matlockite (PbFCl) (P4/nmm): calculated and measured properties

Lattice constant a: calculated: HSE06 4.115 Å; r2SCAN 4.107 Å; PBE 4.143 Å; PBEsol 4.065 Å | expt.: 4.106 Å (matlockite); 4.1 Å (matlockite, single crystal, X-ray rotation and Laue); 4.09 Å (matlockite); 4.11 Å
Lattice constant c: calculated: PBE 7.37 Å; PBEsol 7.185 Å; r2SCAN 7.251 Å; HSE06 7.336 Å | expt.: 7.23 Å (diffraction); 7.21 Å (matlockite)
Band gap: calculated: r2SCAN 3.91 eV; RS-DDH 5.12 eV; PBE 3.46 eV; HSE06 4.53 eV; SCAN 3.75 eV; PBE0 5.26 eV; DD-RSH-CAM with spin-orbit coupling 5.10 eV; AM05 3.42 eV; LDA 3.17 eV; GW (G₀W₀@LDA) 5.35 eV; rev-vdW-DF2 3.42 eV; PBEsol 3.35 eV; GW (G₀W₀@PBE) 4.78 eV; an optimally tuned hybrid with spin-orbit coupling 5.11 eV | expt.: 5.2 eV (single crystal, reflection spectroscopy)
Melting point: calculated: PBEsol 694.9 K; r2SCAN 795.5 K | expt.: 608 °C, or 881 K (single crystal)
Entropy at 300 K: calculated: PET-OMAD-S (machine-learned potential) 120.1 J/(K mol PbFCl); PBEsol 118.1 J/(K mol PbFCl) | expt.: 121.8 J/(mol K) (standard entropy, 298 K); 121.75 J/(mol K) (standard entropy)
Density: calculated: PBE0 7.01 g/cm³; HSE06 7 g/cm³; PBE 6.869 g/cm³; HSE06+D3 7.29 g/cm³; optB86b-vdW 7.13 g/cm³; r²SCANh 7.12 g/cm³; rev-vdW-DF2 7.09 g/cm³; r2SCAN 7.09 g/cm³; PBEsol 7.318 g/cm³; r²SCAN+rVV10 7.24 g/cm³ | expt.: 7.05 g/cm³ (matlockite); 7.129 g/cm³ (matlockite); 7.111 g/cm³ (matlockite, calculated from cell, X-ray); 7.12 g/cm³ (matlockite, microbalance)
Volume: calculated: PET-MAD-S 1.6 (machine-learned potential) 20.51 Å³/atom; vdW-DF3-opt1 19.97 Å³/atom; PBE 21.08 Å³/atom; r2SCAN 20.42 Å³/atom; SevenNet-l3i5 (machine-learned potential) 21.12 Å³/atom; LDA 18.91 Å³/atom; r²SCAN+SOC 20.38 Å³/atom; SevenNet-0 (machine-learned potential) 21.07 Å³/atom; AM05 20.38 Å³/atom; HSE06+D3 19.86 Å³/atom; vdW-DF2 22.45 Å³/atom; PBE0 20.65 Å³/atom; HSE06 20.7 Å³/atom; PBEsol 19.79 Å³/atom | expt.: 20.32 Å³/atom (diffraction); 20.31 Å³/atom (diffraction)
Formation energy: calculated: PET-MAD-S 1.6 (machine-learned potential) -2.057 eV/atom; RPBE -1.875 eV/atom; PBE+SOC -1.696 eV/atom; PBE0 -1.868 eV/atom; r²SCAN+SOC -1.916 eV/atom; HSE06 -1.846 eV/atom; PBEsol -1.819 eV/atom; r²SCAN+rVV10 -2.091 eV/atom; HSE06+D3 -1.912 eV/atom; r²SCANh -2.036 eV/atom; optB86b-vdW -1.968 eV/atom; rev-vdW-DF2 -1.944 eV/atom; r2SCAN -2.035 eV/atom; vdW-DF3-opt1 -1.99 eV/atom | expt.: -534.7 kJ/mol, or -1.847 eV/atom (formation enthalpy, 298 K)